Computed values

Mn2TiO4 in P4322 by r2SCAN meta-GGA → calculated band gap 1.08 eV
K2 Pa1 Pb1 S4 in #10 by HSE06 hybrid DFT → calculated band gap 2.14 eV
Cs1 F4 Nb1 Ni1 O2 in #5 by HSE06 hybrid DFT → calculated band gap 4.54 eV
Co1 Cu1 Sc2 in #123 by r2SCAN meta-GGA → calculated band gap 0.00 eV
Pa2 Pb3 Se8 in #12 by r2SCAN+rVV10 → calculated band gap 0.92 eV
Y1.167Gd1.833GaO6 in #36, disordered solid solution by HSE06 hybrid DFT → calculated band gap 5.33 eV
As1 Ca2 P1 Rh2 in #26 by r2SCAN meta-GGA → calculated band gap 0.00 eV
Cu2 O6 Si1 Sn1 in #25, sheared by +0.75% between the [100] and [010] axes by PBEsol+DMFT (remark: not the ground state) → calculated band gap 2.64 eV
Ca1 Pu1 Te2 in #164 by HSE06 hybrid DFT → calculated band gap 0.00 eV
YScAu in P-62m by r2SCAN meta-GGA → calculated band gap 0.00 eV
Br6 Ca1 Cl6 Cr3 Cs3 Rb1 in #148 by HSE06 hybrid DFT → calculated band gap 2.15 eV
NaAgF2 in P21/m, -1% uniaxial strain along [100] by DD-RSH-CAM → calculated band gap 5.40 eV
Ac2 Cl1 F1 H2 I2 in #160, m/n superlattice, m = 1, n = 1 by HSE06+D3(BJ) → calculated band gap 3.74 eV
B2 Cr2 Sc1 in #139 by r2SCAN meta-GGA → calculated band gap 0.00 eV
S3 Sn1 Zr1 in #62 by DFT-LDA → calculated band gap 0.64 eV; vs measured: band gap 1.16 eV (powder, optical measurement)
Ru1 S8 Ta3 in #44 by HSE06 hybrid DFT → calculated band gap 0.00 eV
Ag1 Ba2 Cu1 F2 Te2 in #115 by HSE06 hybrid DFT → calculated band gap 2.38 eV
C28H18N2O2 in #14, at p = 6 GPa by optPBE-vdW (remark: doubtful: the gap is so narrow that the bands may be crossed or inverted) → calculated band gap 0.02 eV; vs measured: C28H18N2O2 (P21/c): optical gap 1.7 eV (film, UV-vis absorption edge)
MgSc2O4 in Fd-3m by HSE06 hybrid DFT → calculated band gap 5.73 eV
Bi1 Rh1 Se1 in #198, (001) face, slab thickness = 12.6 Å by HSE06 hybrid DFT → calculated band gap 0.47 eV
LaBrClI in Pm, +1.12% shear strain between [100] and [010] by DSH → calculated band gap 4.76 eV
GaSbSeTe2 in C2 by HSE06 hybrid DFT → calculated band gap 0.00 eV
In2GeF6 in C2/m by DFT (PBEsol) → calculated band gap 2.30 eV
Be1 Cs1 F3 in #62 by r2SCAN meta-GGA → calculated band gap 7.66 eV